Calculated properties

NiPd2Te2 (Ibam) was studied in r2SCAN (remark: without LO-TO splitting), where its top optical phonon equals 261 cm-1.
Within HSE06, hexagonal BaLiSn (No. 194) (remark: without LO-TO splitting) is found to have a top optical phonon of 280 cm-1.
Within r2SCAN+U, double perovskite Sr2FeNbO6 (No. 87) (remark: without LO-TO splitting) is found to have a top optical phonon of 819 cm-1.
AuVS2 (P63/mmc) was studied in r2SCAN+U (remark: without LO-TO splitting), where its top optical phonon equals 458 cm-1.
hexagonal SrFe2O6 (No. 193) was studied in PBEsol (remark: not the ground state; without LO-TO splitting), where its top optical phonon equals 678 cm-1.
Within PBEsol, cubic PbSe2 (No. 205) (remark: without LO-TO splitting) is found to have a top optical phonon of 264 cm-1.
tetragonal Ti3MoWAl (No. 139) was studied in r2SCAN (remark: without LO-TO splitting), where its top optical phonon equals 336 cm-1.
Mg2HgSTe2 (Imm2) was studied in PBEsol (remark: without LO-TO splitting), where its top optical phonon equals 322 cm-1.
rhombohedral SrZnC2O6 (No. 148) ((10-10) in-plane biaxial strain of +1.5%) was studied in r2SCAN (remark: without LO-TO splitting), where its top optical phonon equals 1417 cm-1.
Within SevenNet-l3i5 (machine-learned potential), scheelite LuVO4 (at a pressure of 10 GPa) (remark: without LO-TO splitting) is found to have a top optical phonon of 823 cm-1. As measured, LuVO4 (I41/a) at ambient pressure has a highest zone-centre phonon of 830 cm⁻¹ (Raman).
Within PBEsol, orthorhombic CuZn2Ga (No. 25) (remark: without LO-TO splitting) is found to have a top optical phonon of 230 cm-1.
Within PBEsol, Co4MgIn3 (P4/mmm) (remark: without LO-TO splitting) is found to have a top optical phonon of 327 cm-1.
tetragonal HfTiZrPd (No. 99) was studied in SevenNet-0 (machine-learned potential) (remark: without LO-TO splitting), where its top optical phonon equals 183 cm-1.
tetragonal Li2GeMoN4 (No. 82) ((001) in-plane biaxial strain of -1%) was studied in PBEsol (remark: without LO-TO splitting), where its top optical phonon equals 913 cm-1.
rhombohedral Ga2B2P3Sb (No. 160) was studied in PET-OMAD-S (machine-learned potential) (remark: without LO-TO splitting), where its top optical phonon equals 738 cm-1.
tetragonal GdSnS (No. 129) was studied in PBEsol (remark: without LO-TO splitting), where its top optical phonon equals 334 cm-1.